Calculated properties

According to DFT (r2SCAN), interstitial H in CoIrGa2 (Fm-3m) has a binding energy of one added H atom of -1.01 eV, a volume that one added H atom takes up of 5.0 Å³ and a change of the cell's net moment with one H atom added of 0.07 μB.

According to DFT (r2SCAN), Th$_2$AmO$_6$ (P$\bar{3}$m1, trigonal) has a mean Bader charge (Th) of 2.77 e, a mean Bader charge (Am) of 2.41 e and a mean Bader charge (O) of -1.33 e.

According to DFT (r2SCAN), V$_5$CP$_2$ (Pbam, orthorhombic) has a unscreened plasma energy of free electrons of 2.53 eV, a least unscreened plasma energy over polarisations of 2.10 eV, a lowest plasmon of 21.74 eV, a plasmonic quality −ε1/ε2 at 633 nm of 0.01, a sunlight absorbed by an opaque piece of 39 % and a daylight through a 10 nm film of 17 %.

At the r2SCAN+D3(BJ) level, ordered ZrTe$_{1.25}$S$_{0.75}$ (Cm, monoclinic) shows a volume of 28 Å³ per atom.

At the DFT (r2SCAN) level, RbNaTeO4 (P63) shows an energy above hull of 74 meV/atom, a cohesive energy of 3.67 eV/atom, a density of 3.36 g/cm³ and a formation energy with spin-orbit coupling of -1.456 eV/atom.

At the DFT (r2SCAN) level, post-perovskite CaPtO$_3$ shows a mean on site force constant (Ca) of 140 N/m, a mean on site force constant (Pt) of 635 N/m and a mean on site force constant (O) of 229 N/m.

According to hybrid DFT (HSE06), a film of AlSb(110) (F$\bar{4}$3m) on InGaSb$_2$(100) (P$\bar{4}$m2) [zincblende (110)], lattice match 2 (remark: not checked against measurements) has a valence offset (film less substrate) of -0.59 eV and a conduction offset (film less substrate) of 0.85 eV.

At the DFT (r2SCAN) level, Co$_2$UN$_2$ (P4mm, tetragonal) shows a volume of 12 Å³ per atom.

At the DFT (r2SCAN) level, Cu$_6$MgO$_8$ (Fm$\bar{3}$m, cubic) shows a unscreened plasma energy of free electrons of 1.53 eV, a lowest plasmon of 1.28 eV, a width of clear window above plasmon of 0.00 eV, a sunlight absorbed by an opaque piece of 71 %, a daylight through a 10 nm film of 55 % and a mean interband ε2 from 800 to 2500 nm of 8.9.

At the PET-OMAD-S+D3(BJ) (machine-learned potential) level, ordered In$_{0.2}$Ga$_{0.8}$P$_{0.6}$Sb$_{0.4}$ (R3m, rhombohedral) (remark: without LO-TO splitting) shows a highest zone-center phonon frequency of 364 cm⁻¹.

At the r2SCAN+U level, BaMo$_2$(PO$_4$)$_3$ (Cc, monoclinic) shows a density of 4.00 g/cm³.

At the MVS level, HfVSe4 (P21/m) (spins ferromagnetic) shows a density of states within about 0.4 eV of the Fermi level of 0.403 states/eV per atom, a spin polarisation near the Fermi level of 73.23 % and a largest spin moment on one atom of 1.299 μB.

According to DFT (r2SCAN), the (01$\bar{1}$3) BeSi$_2$C$_2$ surface (P3m1, trigonal) has a surface energy of 1.9 J/m².

According to DFT (r2SCAN), LaNi$_6$In$_6$ (Immm, orthorhombic) has a mean Bader charge (La) of 1.33 e, a mean Bader charge (Ni) of -0.36 e and a mean Bader charge (In) of 0.14 e.

According to DFT (r2SCAN), TcRu$_3$ (P6$_3$/mmc, hexagonal) has an interband ε2 (3 eV) of 37 and an interband ε2 (5 eV) of 9.7.

According to r2SCAN with HSE06 band edges, a Sr-site vacancy in SrSnTeO$_6$ (P312, trigonal) has an emission width at 300 K (electron capture at charge -1) of 0.71 eV.

At the DFT (r2SCAN) level, the (0 1 0) Pd$_4$B surface (C2/c, monoclinic) (terminated by 2 Pd over B) shows an outer atoms move out from slab middle (Pd) of -0.07 Å.

At the r2SCAN+rVV10 with HSE06 band edges level, a film of BN(0001) (P6$_3$/mmc) on SeO$_2$(100) (P4$_2$/mbc) shows a valence offset (film less substrate) of 2.67 eV and a conduction offset (film less substrate) of 3.17 eV.

At the PBEsol+DMFT level, substitutional Lu on the Sc site in K2ScRuO6 (No. 225) (1 in 4) shows a largest lasting moment of a d shell in the paramagnet of 0.398 μB and a largest instantaneous moment of a d shell of 1.740 μB.

According to DFT (r2SCAN), CdMnPoO$_6$ (P$\bar{3}$1c, trigonal) has a sizes of spin moments (with spin-orbit coupling, Mn) of 2.43 μB.

According to r2SCAN+U, CdMnPuO$_6$ (P$\bar{3}$1c, trigonal) has a field gradient Vzz (Cd) of -1.38 ×10²¹ V/m², a field gradient's asymmetry (Cd) of 0.00, a field gradient Vzz (Mn) of -0.68 ×10²¹ V/m², a field gradient's asymmetry (Mn) of 0.00, a quadrupole coupling size (Mn) of 5.44 MHz and a highest NQR line (Mn) of 1.63 MHz.

At the r2SCAN+SOC level, ZrNbGe$_2$Sb$_2$ (P4mm, tetragonal) shows a formation energy of -0.5 eV per atom.

At the r2SCAN+rVV10 level, Rb3La3USe8 (R-3m) shows a nearest neighbours (U–Se) of 2.87 Å, a nearest neighbours (La–Se) of 3.01 Å and a nearest neighbours (Rb–Se) of 3.45 Å.

At the MACE-MPA-0 (machine-learned potential) level, ScBi$_2$InO$_6$ (R3, rhombohedral) shows a formation energy of -2.0 eV per atom.

According to r2SCAN+rVV10, β-InSe has a bulk modulus of 28 GPa. Experiment gives InSe (3-layer polytype, R3m) a bulk modulus of 35 GPa (ultrasonic measurement).

According to DFT (r2SCAN), Y$_5$Sn$_2$Si$_2$ (Cmce, orthorhombic) has a bulk modulus of 64 GPa.

According to PBE0, a pair made of an O-site vacancy and a Ga dopant on an Al site in theta-Al$_2$O$_3$ has a binding energy (positive if they attract) (Ga_Al(0) + v_O(0) → Ga_Al–v_O(0)) of 1.28 eV and a binding energy (positive if they attract) (Ga_Al(0) + v_O(-1) → Ga_Al–v_O(-1)) of 1.47 eV.

According to r2SCAN+rVV10, the 119Sn Mössbauer spectrum of KScSn2Br8 (P2/m) has an isomer shift against CaSnO3 or SnO2 (Sn) of 4.17 mm/s, a quadrupole splitting (Sn) of 0.31 mm/s, a field gradient Vzz (Sn) of -3.63 ×10²¹ V/m² and a field gradient's asymmetry (Sn) of 0.31.

According to DFT (PBEsol), Ag$_4$Si (Cmmm, orthorhombic) has a density of states within about 0.2 eV of the Fermi level of 0.333 states/eV per atom, a shear modulus (Hill average) of 33.11 GPa, a Young's modulus (Hill average) of 90.16 GPa, a Drude plasma energy (mean over directions) of 7.246 eV, a resistivity times mean free path, ρλ (mean over directions) of 9.985 10⁻¹⁶ Ω m² and a Poisson's ratio (Hill average) of 0.361.

At the HSE06+BSE level, GeClF$_3$ (Cmc2$_1$, orthorhombic) (under 3 GPa) shows a binding energy of the lowest direct exciton of 2.268 eV, an energy of the lowest bright exciton of 5.315 eV and a refractive index at 589 nm with excitons of 1.609.

According to DFT-LDA, Hf4IrRh3As4 (P-43m) has a hole mass (harmonic mean over directions) of 0.219 m_e.

According to DFT (r2SCAN), Mo2OsB2 (Pnnm) has a reflectance (450 nm) of 55 %, a reflectance (550 nm) of 59 %, a reflectance (633 nm) of 62 % and a reflectance (650 nm) of 62 %.